Simulation summary

Task: estimate the r2SCAN+rVV10 result for hexagonal BaNiO3 (11-20) with a cubic RhSi (100) overlayer (remark: this method failed a lab check: work of separation).
Answer: work of separation W<sub>sep</sub> 1.73 J/m2

Task: estimate the SevenNet-0 (machine-learned potential) result for HfVMo<sub>2</sub>N<sub>4</sub> (P3m1) (under biaxial strain of +1% in the (0001) plane, other dimensions fixed).
Answer: strain energy 4.340 meV/atom and mean in-plane stress (negative in compression) 6.610 GPa

Task: estimate the r2SCAN meta-GGA result for Al17O21N3 (P1).
Answer: ΔE(VB1–VB2) 0.02 eV

Task: estimate the r2SCAN with HSE06 band edges result for a titanium-for-tantalum substitution (Ti<sub>Ta</sub>) in aluminum tantalate (C2/m).
Answer: FWHM at 300 K of the luminescence from electron capture by a centre of charge 0 0.76 eV

Task: estimate the r2SCAN+U result for Rb<sub>3</sub>La<sub>2</sub>PuO<sub>6</sub> (C2/m).
Answer: Pu–O nearest-neighbor distance 2.40 Å, La–O nearest-neighbor distance 2.46 Å and Rb–O nearest-neighbor distance 2.96 Å

Q: What does r2SCAN with HSE06 band edges give for a Nb contact to AlGaAs<sub>2</sub> (110) (remark: this method failed a lab check: a barrier's change between two contacts on one III–V crystal; this method failed a lab check: a barrier's change between two nitrides or other such compounds on Si or Ge)?
A: The n-type barrier height is 0.643 eV and the p-type barrier height is 1.10 eV.

Q: What does HSE06 hybrid DFT give for Al5As2P3 (R3m)?
A: The computed bandgap energy is 1.95 eV.

Task: estimate the r2SCAN meta-GGA result for Nb<sub>9</sub>Ni<sub>4</sub>Ge (I4/mcm).
Answer: second-order elastic constant C<sub>11</sub> 317 GPa, second-order elastic constant C<sub>12</sub> 159 GPa, second-order elastic constant C<sub>13</sub> 119 GPa, second-order elastic constant C<sub>33</sub> 349 GPa, second-order elastic constant C<sub>44</sub> 90.9 GPa and second-order elastic constant C<sub>66</sub> 116 GPa

Q: What does r2SCAN meta-GGA give for SrRuCuGe<sub>2</sub> (I-4m2)?
A: The ε″ (interband, 3 eV) is 11 and the ε″ (interband, 5 eV) is 6.6.

Q: What does r2SCAN+rVV10 give for K<sub>2</sub>PuBr<sub>6</sub> (C2/m)?
A: The hole effective mass at 20° from the c* axis is 1.7 m_e, the b-axis hole effective mass is 6.2 m_e and the effective hole mass along a direction 20° from the a axis is 27 m_e.

Q: What does r2SCAN+rVV10 give for IrWTe<sub>4</sub> (Cm)?
A: The bulk elastic modulus is 39 GPa.

When unstrained V3Au (A15, Pm-3n) is measured, the band gap is 0 eV (a metal, no gap).
Q: What does HSE06 hybrid DFT give for A15 V<sub>3</sub>Au (Pm-3n) (biaxial ε<sub>∥</sub> = +1.6%, (110) plane)?
A: The computed bandgap energy is 0.00 eV.

Task: estimate the GFN1-xTB (tight binding) result for In<sub>4</sub>P<sub>3</sub>Sb (Amm2).
Answer: lowest q = 0 optical phonon frequency ν<sub>opt</sub> (minus sign if imaginary) -31.62 cm⁻¹

Measurements on unstrained Sr2GeSe4 (Ama2) find a band gap of 2.0 eV (optical).
Task: estimate the HSE06 hybrid DFT result for Sr2GeSe4 (Ama2) (-0.75% biaxial strain in the (001) plane).
Answer: computed bandgap energy 2.70 eV

Q: What does r2SCAN meta-GGA give for hafnium(IV) nitride (Fd-3m) (remark: doubtful)?
A: The direction-averaged lattice contribution to the thermal conductivity at 300 K is 12.84 W/(m·K) and the lattice thermal conductivity (κ<sub>xx</sub> + κ<sub>yy</sub> + κ<sub>zz</sub>)/3 at 300 K with one isotope per element is 12.90 W/(m·K).

Q: What does r2SCAN+rVV10 shifted to the HSE06 gap give for Rb(O<sub>2</sub>)<sub>4</sub>F<sub>6</sub> (P-1)?
A: The RI at 589 nm (vibration direction 49° from a) is 1.56, the refractive index at 589 nm in a direction 7° from the b axis is 1.78 and the refractive index at 589 nm at 40° to the c axis is 1.91.